Calculated properties

At the r2SCAN level, Zr3C2 [Fddd] shows a distance to the convex hull of 0.0 meV per atom, an atomisation energy per atom of 7.35 eV/atom, a DOS(EF) of 0.29 per eV per atom, a γ_bare of 3.40 mJ/(mol K²) and a ρ_calc of 6.28 g/cc.
At the PBEsol+DMFT level, VCo3B2 [P6/mmm] shows a coefficient of the T-linear term in the electronic heat capacity of 19.020 mJ/(mol K²).
At the PBEsol+DMFT level, Ag₃VSe₄ [Ima2, #46] shows a coefficient of the T-linear term in the electronic heat capacity of 14.064 mJ/(mol K²).
At the PBEsol+DMFT level, TiCd₂Sn [P4/mmm, #123] shows a coefficient of the T-linear term in the electronic heat capacity of 5.900 mJ/(mol K²).
According to r²SCAN+U, Tl₂PbNi₂O₆ [C2/m, #12] has a distance to the convex hull of 210 meV per atom, a DOS(EF) of 0.27 per eV per atom, a γ_bare of 6.9 mJ/(mol K²), a ρ_calc of 9.15 g/cc and a formation energy with SOC of -0.829 eV/atom.
At the r²SCAN+rVV10 level, Ba2SrLaSe4 [P2/m] shows a distance to the convex hull of 26 meV per atom, an atomisation energy per atom of 5.02 eV/atom, a DOS(EF) of 0.27 per eV per atom, a γ_bare of 5.12 mJ/(mol K²) and a ρ_calc of 5.28 g/cc.
At the r2SCAN level, KLuS₂ [R3̄m, #166] shows a phonon contribution to the entropy (T = 50 K) of 13.6 J/(mol K), a phonon contribution to the entropy (T = 100 K) of 44.0 J/(mol K), a phonon contribution to the entropy (T = 200 K) of 96.4 J/(mol K), a phonon contribution to the entropy (T = 298 K) of 132.4 J/(mol K), a phonon contribution to the entropy (T = 600 K) of 199.6 J/(mol K) and a phonon contribution to the entropy (T = 1000 K) of 250.0 J/(mol K).
According to r2SCAN, Y₈RhGa₂ [C2/m, #12] has a distance to the convex hull of 80 meV per atom, an atomisation energy per atom of 4.41 eV/atom, a DOS(EF) of 0.70 per eV per atom, a γ_bare of 18.0 mJ/(mol K²) and a ρ_calc of 5.36 g/cc.
According to PBEsol+DMFT, TiPt₂CoGe₂ [P6̄m2, #187] (external pressure of 3 GPa) has a coefficient of the T-linear term in the electronic heat capacity of 22.872 mJ/(mol K²).
According to r2SCAN, Gd₃MnAlS₇ [P6₃, #173] has a constant-volume heat capacity at 50 K of 73 J/(mol K), a constant-volume heat capacity at 100 K of 163 J/(mol K), a constant-volume heat capacity at 200 K of 245 J/(mol K), a constant-volume heat capacity at 298 K of 271 J/(mol K), a constant-volume heat capacity at 600 K of 292 J/(mol K) and a constant-volume heat capacity at 1000 K of 296 J/(mol K).
According to PBEsol+DMFT, Ba₂Co₃Rh₃Pb₄ [P6/mmm, #191] (superlattice, 2/2 stacking) has a coefficient of the T-linear term in the electronic heat capacity of 102.95 mJ/(mol K²).
At the r²SCAN+U, quasi-harmonic to first order, at constant pressure, with the electrons' part, if any level, Li₂CrO₃ [C2/m, #12] shows a Cp(300 K) from r2SCAN+U of 114.0 J/(mol K).
At the LDA level, NaCl shows a mean coefficient of linear thermal expansion at room temperature of 32.02 ppm/K, a thermodynamic Grüneisen parameter γth at room temperature of 1.612, an isobaric heat capacity Cp at room temperature of 49.64 J/(mol K) and an entropy at 298.15 K of 68.04 J/(mol K). As measured, NaCl (Fm-3m) has a linear thermal expansion coefficient of 40.4 10⁻⁶/K (295 K, compiled room-temperature measurements), a Grüneisen parameter of 1.64 (rock-salt, thermodynamic, from thermal expansion, compressibility and specific heat), a heat capacity of 50.5 J/(mol K) (298.15 K, evaluated compilation) and a standard entropy of 72.38 J/(mol K) (298 K).
According to r²SCAN+rVV10, AuAsSe [Cm, #8] has a constant-volume heat capacity at 50 K of 29.4 J/(mol K), a constant-volume heat capacity at 100 K of 53.1 J/(mol K), a constant-volume heat capacity at 200 K of 67.8 J/(mol K), a constant-volume heat capacity at 298 K of 71.4 J/(mol K), a constant-volume heat capacity at 600 K of 74.1 J/(mol K) and a constant-volume heat capacity at 1000 K of 74.4 J/(mol K).
According to PET-OMAD-S (machine-learned potential), Ti4CN3 [Pmmm] has a lowest ω_opt(Γ) (< 0 if imaginary) of 202.4 cm-1, a mean coefficient of linear thermal expansion at room temperature of 6.103 ppm/K, a thermodynamic Grüneisen parameter γth at room temperature of 1.635, an isobaric heat capacity Cp at room temperature of 142.64 J/(mol K) and an entropy at 298.15 K of 110.16 J/(mol K).
According to r2SCAN, La4RhO7 [C2/m] has a phonon contribution to the entropy (T = 50 K) of 28 J/(mol K), a phonon contribution to the entropy (T = 100 K) of 90 J/(mol K), a phonon contribution to the entropy (T = 200 K) of 211 J/(mol K), a phonon contribution to the entropy (T = 298 K) of 306 J/(mol K), a phonon contribution to the entropy (T = 600 K) of 497 J/(mol K) and a phonon contribution to the entropy (T = 1000 K) of 646 J/(mol K).
According to r2SCAN, BaPd₃In₂ [Cmcm, #63] has a distance to the convex hull of 59 meV per atom, an atomisation energy per atom of 3.84 eV/atom, a DOS(EF) of 0.32 per eV per atom, a γ_bare of 4.56 mJ/(mol K²) and a ρ_calc of 8.11 g/cc.
According to r2SCAN, YAg2Al [Fm-3m] has a distance to the convex hull of 51 meV per atom, an atomisation energy per atom of 3.70 eV/atom, a DOS(EF) of 0.34 per eV per atom, a γ_bare of 3.16 mJ/(mol K²) and a ρ_calc of 7.01 g/cc.
At the PBEsol+DMFT level, TiTaNiGa₅ [P4/mmm, #123] shows a coefficient of the T-linear term in the electronic heat capacity of 24.816 mJ/(mol K²).
At the r²SCAN+U level, Mn2ZrGe4O12 [P4/nbm] shows a phonon contribution to the entropy (T = 50 K) of 19 J/(mol K), a phonon contribution to the entropy (T = 100 K) of 80 J/(mol K), a phonon contribution to the entropy (T = 200 K) of 220 J/(mol K), a phonon contribution to the entropy (T = 298 K) of 346 J/(mol K), a phonon contribution to the entropy (T = 600 K) of 621 J/(mol K) and a phonon contribution to the entropy (T = 1000 K) of 849 J/(mol K).
According to PBEsol, Ni₅Al₃ [Cmmm, #65] has a lowest ω_opt(Γ) (< 0 if imaginary) of 127.2 cm-1, a mean coefficient of linear thermal expansion at room temperature of 10.76 ppm/K, a thermodynamic Grüneisen parameter γth at room temperature of 1.807, an isobaric heat capacity Cp at room temperature of 183.12 J/(mol K) and an entropy at 298.15 K of 201.92 J/(mol K).
At the r2SCAN level, Fe₃AuO [Cmcm, #63] shows a distance to the convex hull of 230 meV per atom, an atomisation energy per atom of 4.39 eV/atom, a DOS(EF) of 0.35 per eV per atom, a γ_bare of 4.15 mJ/(mol K²), a ρ_calc of 10.14 g/cc and a formation energy with SOC of -0.357 eV/atom.
At the PBEsol+DMFT level, Mo (biaxial ε∥ = +0.8%, (111) plane) shows a coefficient of the T-linear term in the electronic heat capacity of 1.551 mJ/(mol K²). In the lab, unstrained Mo (Im-3m) shows a Sommerfeld coefficient of 1.83 mJ/(mol K²) (natural isotopic composition).
At the r2SCAN level, Ba₄AuSi₂₂ [Ama2, #40] shows a distance to the convex hull of 40 meV per atom, an atomisation energy per atom of 4.44 eV/atom, a DOS(EF) of 0.47 per eV per atom, a γ_bare of 29.7 mJ/(mol K²), a ρ_calc of 4.03 g/cc and a formation energy with SOC of -0.212 eV/atom.
According to PBEsol+DMFT, Ir₂Co [C2/m, #12] has a coefficient of the T-linear term in the electronic heat capacity of 18.690 mJ/(mol K²).
At the r2SCAN level, YCr₆S₈ [R3̄, #148] shows a distance to the convex hull of 79 meV per atom, an atomisation energy per atom of 4.34 eV/atom, a DOS(EF) of 0.17 per eV per atom, a γ_bare of 5.9 mJ/(mol K²) and a ρ_calc of 4.07 g/cc.
At the r2SCAN level, Sc₂Pt₉Au [P4/mmm, #123] shows a distance to the convex hull of 20 meV per atom, an atomisation energy per atom of 5.95 eV/atom, a DOS(EF) of 0.87 per eV per atom, a γ_bare of 24.7 mJ/(mol K²), a ρ_calc of 17.92 g/cc and a formation energy with SOC of -0.710 eV/atom.
At the r2SCAN level, La₂Ag₃AuSn₄ [P4̄m2, #115] shows a distance to the convex hull of 30 meV per atom, an atomisation energy per atom of 3.79 eV/atom, a DOS(EF) of 0.42 per eV per atom, a γ_bare of 9.9 mJ/(mol K²), a ρ_calc of 8.60 g/cc and a formation energy with SOC of -0.499 eV/atom.
At the r2SCAN level, Sc₆GaSb₂ [P6̄2m, #189] shows a distance to the convex hull of 0.0 meV per atom, an atomisation energy per atom of 4.35 eV/atom, a DOS(EF) of 0.64 per eV per atom, a γ_bare of 13.50 mJ/(mol K²), a ρ_calc of 4.70 g/cc and a formation energy with SOC of -0.780 eV/atom.
According to r2SCAN, BaPtRuO₆ [P312, #149] has a phonon contribution to the entropy (T = 50 K) of 22.5 J/(mol K), a phonon contribution to the entropy (T = 100 K) of 62.1 J/(mol K), a phonon contribution to the entropy (T = 200 K) of 136.8 J/(mol K), a phonon contribution to the entropy (T = 298 K) of 199.8 J/(mol K), a phonon contribution to the entropy (T = 600 K) of 335.7 J/(mol K) and a phonon contribution to the entropy (T = 1000 K) of 445.5 J/(mol K).
According to r2SCAN, Ca₂Ni₂GaC [Immm, #71] has a distance to the convex hull of 0.0 meV per atom, an atomisation energy per atom of 4.35 eV/atom, a DOS(EF) of 0.40 per eV per atom, a γ_bare of 5.70 mJ/(mol K²) and a ρ_calc of 4.34 g/cc.
At the r2SCAN level, LaPt₂B₂C [I4/mmm, #139] shows a distance to the convex hull of 20 meV per atom, an atomisation energy per atom of 6.60 eV/atom, a DOS(EF) of 0.34 per eV per atom, a γ_bare of 4.74 mJ/(mol K²), a ρ_calc of 11.53 g/cc and a formation energy with SOC of -0.710 eV/atom.